Computed values

When GeHfS in #129 is calculated with r²SCAN, the V/N is 17.4 Å³ per atom. As measured, GeHfS (P4/nmm) has a volume of 17.25 Å³/atom (diffraction). We ran r²SCAN on Zr2AuGa intermetallic in #38 and found that its density ρ is 9.42 g/cc, its energy above the convex hull of competing phases is 66 meV/atom, its E_coh per atom is 5.01 eV/atom and its total density of states (TDOS) at E_F is 0.82 per eV per atom. We ran r2SCAN+rVV10 on CrPSeS3 in C2/m and found that its conduction-band effective mass is 1.20 m_e. When MgAlGaSe4 in P222 (1 + 1 superlattice) is calculated with HSE, the conduction-band effective mass is 0.21 m_e. We ran r²SCAN on the (0 0 1) surface plane of HfNiZn5 intermetallic in #123 (outermost layer 2 Zn, subsurface Ni) and found that its E_vac − E_F is 3.68 eV. When the (0 0 1) surface plane of HgNO3 in #4 is calculated with r²SCAN, the surface energy γ is 0.13 J m-2. We ran r2SCAN+rVV10 on ClFILa in #160 and found that its effective mass of conduction electrons within the a–b plane is 29 m_e. When ScCl (scandium chloride) in #166 is calculated with r2SCAN, from the Fermi surface, the mean free-carrier plasma frequency ω_pl is 1.22 eV. When a F dopant on a S site in SnS2 (tin sulfide) in #166 (direct coordinates 0 0 0.14, Wyckoff symbol 6c) is calculated with DD-RSH-CAM (remark: further charges may be stable), the donor level (+/0) above E_v is 2.21 eV, the donor level (+/0) below E_c is 0.44 eV, the acceptor level (0/−) above E_v is 2.53 eV and the acceptor level (0/−) below E_c is 0.12 eV. We ran r²SCAN on Ba2CuSi (barium copper silicide) in #38 and found that its 400–700 nm absorption cross section per volume of a sphere in water in the small-particle limit is 17 μm²/μm³ and its 700–1350 nm absorption cross section per volume of a sphere in water in the small-particle limit is 6.3 μm²/μm³. When η-AuSn4 in Ccce (+2% uniaxial strain along [010]) is calculated with r²SCAN, the longest Sn bond length in the first coordination shell is 3.090 Å and the mean ε_trans is -0.604 %. When PSbY3 in #62 is calculated with r2SCAN+rVV10, the number of 3p electrons per phosphorus atom in filled states is 3.8 and the P 3p-band center vs. E_F (occupied states) is -3.29 eV. We ran r²SCAN on the (10-14) surface plane of LiNbF6 (lithium niobium fluoride) in #148 (outermost layer half a layer of F, subsurface half a layer of F and LiNbF2, from the bulk band edges) and found that its valence band maximum below the vacuum level is 10.84 eV. We ran r²SCAN on ZnIn2Ga in P4/mmm and found that its V/N is 21.1 Å³ per atom. We ran r2SCAN+rVV10 on Tl2TcI4Br2 in C2/m and found that its enthalpy of formation is -0.58 eV/atom. When Ti4Nb2Bi intermetallic in #5 is calculated with r²SCAN, the N(E_F) with SOC is 0.97 per eV per atom. When a F dopant on an O site in high-temperature La2O6W (on the 2a site, fractional coordinates 0, 0.01, 0.54) is calculated with r2SCAN with HSE06 band edges (remark: further charges may be stable), the donor level (+/0) above E_v is 3.52 eV and the donor level (+/0) below E_c is 0.82 eV. We ran vdW-DF3-opt1 on CIN in #59 and found that its enthalpy of formation is 0.41 eV/atom. Experiment gives CIN (R3m) a formation enthalpy of 39.71 kcal/mol, or 0.574 eV/atom (298 K). We ran r2SCAN+rVV10 on Ca2Cl8GePb in #10 and found that its conduction-band effective mass is 0.75 m_e. When Au2SnS3 (gold tin sulfide) in #36 is calculated with r2SCAN+rVV10 and r2SCAN (remark: signs depend on the cell's orientation), the piezoelectric modulus d15 is -4.4 pC/N, the piezoelectric modulus d24 is -3.3 pC/N, the piezoelectric modulus d31 is -0.3 pC/N, the piezoelectric modulus d32 is -8.2 pC/N and the piezoelectric modulus d33 is 9.9 pC/N. When Rh3Pt12Zn intermetallic in #123 is calculated with r²SCAN, the magnetic moment per atom is 0.33 μB/atom. We ran r2SCAN+rVV10 with HSE06 band edges on interstitial Se in SeTe2Zn3 in #9 (under the most favorable growth conditions for the defect) and found that its ΔE_f(q = +2) with the Fermi energy at the VBM is 2.11 eV, its ΔE_f(q = +1) with the Fermi energy at the VBM is 2.31 eV, its ΔE_f(q = 0) with the Fermi energy at the VBM is 2.57 eV, its ΔE_f(q = -1) with the Fermi energy at the VBM is 4.75 eV and its ΔE_f(q = -2) with the Fermi energy at the VBM is 6.95 eV. When ordered GaTe0.25Se0.75 in #186 is calculated with r2SCAN+rVV10, the averaged Ga self-IFC is 146 N/m, the averaged Te self-IFC is 138 N/m and the averaged Se self-IFC is 120 N/m. We ran HSE on HgMg3STe3 in #156 and found that its V/N is 31.2 Å³ per atom. When the (2 1 1) surface plane of GeO6Sr2Ti in #225 is calculated with r²SCAN, the valence band maximum below the vacuum level is 6.48 eV. When CdZn3Se4 in P3m1 (on the lattice of CdZn3S4) is calculated with r²SCAN, the mean NN distance is 2.363 Å and the average nearest-neighbor distance at the 4-coordinate Se site is 2.391 Å. We ran r2SCAN+rVV10 on Bi2S3 (bismuth sulfide) in #167 and found that its effective mass of conduction electrons within the a–b plane is 0.31 m_e and its electron effective mass along c is 0.33 m_e. Experimentally, Bi2S3 (Pnma) has an electron mass of 0.76 m_e (polycrystal, 3.4e+19 carriers per cm³, 295 K). We ran rev-vdW-DF2 on ordered PbS0.25Se0.75 in #166 (remark: doubtful: it includes the strain energy of another functional's geometry) and found that its enthalpy of formation is -0.59 eV/atom. We ran r2SCAN+rVV10 on tetragonal hafnium dihydride (112) on top of cubic Ca3SnO(100) and found that its shortest interatomic distance across the interface is 2.03 Å and its dipole-induced potential shift at the interface is 1.41 eV. When CV2 in #164 (strained +1.8% in shear between [0001] and [1-100]) is calculated with GFN1-xTB (tight binding), the frequency of the lowest Γ-point optical mode (negative values denote imaginary frequencies) is 148.1 cm-1. We ran r2SCAN+U shifted to the HSE06 gap on NiV2O6·4H2O in #15 and found that its long-wavelength index of refraction is 1.86, its electronic dielectric constant is 3.45, its RI at 589 nm is 1.91, its Δn(λ → ∞) is 0.098, its double refraction for 589 nm light is 0.106 and its Abbe number (ν_d) is 21. We ran r²SCAN on La2Ag5Zn12 intermetallic in #166 and found that its shortest Zn–Zn distance is 2.60 Å, its NN Ag–Zn separation is 2.64 Å, its shortest Ag–Ag distance is 2.75 Å and its NN La–Ag separation is 3.23 Å.